{"formula": "Zn2STe", "sg": "R3m", "case": "(11-20) surface, 4.0 Å film", "xc": "DFT-PBEsol", "theoretical smallest valence-to-conduction band gap at the same k-point [eV]": 2.649}
{"formula": "La2HgO2Se2", "sg": "P42/nmc", "xc": "DFT-HSE06", "theoretical minimum direct band gap [eV]": 2.27}
{"formula": "hexagonal In2SrP2", "sg": "P6_3/mmc", "xc": "DFT-r2SCAN", "cell volume per atom [Å^3/atom]": 26.4, "lab value": "volume = 25.86 Å³/atom (90 K, diffraction)"}
{"formula": "Co2(PO4)(P2O7)", "sg": "Amm2", "xc": "r2SCAN+U", "crystallographic density D_x [g/cm3]": 3.35, "N(E_F) [per eV per atom]": 0.365}
{"formula": "AlN", "case": "(0001) in-plane biaxial strain of -0.75%", "xc": "DFT-r2SCAN", "theoretical smallest valence-to-conduction band gap at the same k-point [eV]": 4.828, "lab value": "unstrained AlN (adamantine, P63mc): band gap = 6.2 eV (300 K)"}
{"formula": "In2GaAlP4", "sg": "I-4", "case": "+2% biaxial strain in the (100) plane, other dimensions held", "xc": "DFT-PBEsol", "hole conductivity effective mass (directional harmonic mean) [m₀]": 0.203, "total energy per atom referenced to zero strain [meV per atom]": 8.968, "mean in-plane normal stress in the tension-positive convention [GPa]": 3.103}
{"formula": "Al", "xc": "DFT-PBEsol", "crystallographic density D_x [g/cm3]": 2.768, "average nearest-neighbor distance [Å]": 2.839, "a [Å]": 4.015, "mean bond length between the Al site and its 12 nearest neighbours [Å]": 2.839, "lab value": "density = 2.7 g/cm³ (cubic, 293 K), a = 4.049 Å (cubic, 300 K)"}
{"formula": "orthorhombic CuNd2CsSe4", "sg": "Cmcm", "xc": "DFT-r2SCAN", "cell volume per atom [Å^3/atom]": 29.2}
{"formula": "MnFe2V3O12", "sg": "Cc", "xc": "r2SCAN+U", "crystallographic density D_x [g/cm3]": 4.52}
{"formula": "orthorhombic RbHClF", "sg": "Ima2", "xc": "DFT-r2SCAN", "crystallographic density D_x [g/cm3]": 2.68, "energy above the lowest-energy combination of other phases [meV per atom]": 3}
{"formula": "high-k/metal gate stack of TiC over 1.2 nm HfO2 over 0.5 nm SiO2 with 3 C incorporated in the oxygen plane and 4 Ta in the contact plane", "xc": "LDA", "threshold voltage [V]": 0.257, "channel charge density [10¹²/cm²]": 9.35, "Φ_m,eff [eV]": 4.44, "work of separation (WoS) [J m-2]": 8.76}
{"formula": "(110) V2Ta Laves phase surface", "sg": "Fd-3m", "xc": "DFT-r2SCAN", "E_surf [J m-2]": 2.90}
{"formula": "rhombohedral GeSnSSe", "sg": "R3m", "xc": "PET-OMAD-S (machine-learned potential)", "remark": "without LO-TO splitting", "highest optical phonon frequency at Γ [cm-1]": 219}
{"formula": "BaSr3Nb2Mo2O12", "sg": "P-4", "xc": "r2SCAN+rVV10", "net magnetic moment μ [μB per atom]": 0.00}
{"formula": "Sc3Pb", "sg": "Pm-3m", "xc": "DFT-r2SCAN", "net magnetic moment μ [μB per atom]": 0.69}
{"formula": "hexagonal BaKSb", "sg": "P6_3/mmc", "xc": "BEEF-vdW", "cell volume per atom [Å^3/atom]": 40.5}
{"formula": "tetragonal FeSmSb2", "sg": "P4/nmm", "xc": "DFT-PBE", "E_f [eV atom⁻¹]": -0.53}
{"formula": "tetragonal CoSn2", "sg": "I4/mcm", "xc": "DFT-PBEsol", "c-axis resistivity scaling figure of merit (ρ_0λ) [10⁻¹⁶ Ω m²]": 19.77}
{"formula": "orthorhombic TiZr2HfO8", "sg": "C222", "xc": "DFT (LDA)", "remark": "doubtful: it includes the strain energy of another functional's geometry", "E_f [eV atom⁻¹]": -3.70}
{"formula": "ReC2", "sg": "P63/mmc", "xc": "PET-OMat-S (machine-learned potential)", "frequency of the lowest Γ-point optical mode (negative values denote imaginary frequencies) [cm-1]": -88.53}
{"formula": "tetragonal Th2MnN2", "sg": "I4/mmm", "xc": "r2SCAN+rVV10", "crystallographic density D_x [g/cm3]": 8.25, "energy above the lowest-energy combination of other phases [meV per atom]": 322, "E_coh [eV atom⁻¹]": 6.27, "N(E_F) [per eV per atom]": 0.13}
{"formula": "orthorhombic Zn2CdLi3Sb3", "sg": "Imm2", "xc": "DFT-r2SCAN", "E_f [eV atom⁻¹]": -0.46}
{"formula": "CsPt2O3", "sg": "R-3m", "xc": "DFT-HSE06", "theoretical VBM–CBM gap [eV]": 2.16}
{"formula": "orthorhombic InOCl", "sg": "Pmmn", "xc": "derived from perturbation theory for the dielectric response (r2SCAN)", "difference between the in-plane principal refractive indices": 0.120}
{"formula": "monoclinic RbP2ON3", "sg": "P2_1", "xc": "r2SCAN+rVV10", "net magnetic moment μ [μB per atom]": 0.00}
{"formula": "cubic CaCl2", "sg": "Fm-3m", "xc": "r2SCAN+rVV10", "static dielectric constant": 8.8, "lab value": "CaCl2 (deformed rutile, Pnnm): static permittivity = 10.5"}
{"formula": "orthorhombic GaCuCe", "sg": "Pnma", "xc": "DFT-r2SCAN", "crystallographic density D_x [g/cm3]": 7.58, "energy above the lowest-energy combination of other phases [meV per atom]": -32, "E_coh [eV atom⁻¹]": 4.04, "N(E_F) [per eV per atom]": 1.04}
{"formula": "zinc-blende BP", "sg": "F-43m", "case": "+1.5% uniaxial strain along [111]", "xc": "DFT-r2SCAN", "cell volume per atom [Å^3/atom]": 11.8, "lab value": "unstrained BP (F-43m): volume = 11.77 Å³/atom (diffraction)"}
{"formula": "Pt", "case": "under 20 GPa", "xc": "DFT-PBEsol", "theoretical VBM–CBM gap [eV]": 0.00, "lab value": "Pt (Fm-3m) at ambient pressure: band gap = 0 eV (a metal, no gap)"}
{"formula": "MoNi2B", "sg": "Pnma", "xc": "DFT-r2SCAN", "bulk modulus [GPa]": 287}
{"formula": "rhombohedral HfNiO3", "sg": "R-3", "case": "spin-polarized, FM", "xc": "PBE+U", "highest spin magnetic moment among all atomic sites [Bohr magnetons]": 1.811}
{"formula": "monoclinic CsNbP2O8", "sg": "C2/m", "xc": "DFT-r2SCAN", "cell volume per atom [Å^3/atom]": 16.9, "lab value": "volume = 16.70 Å³/atom (diffraction)"}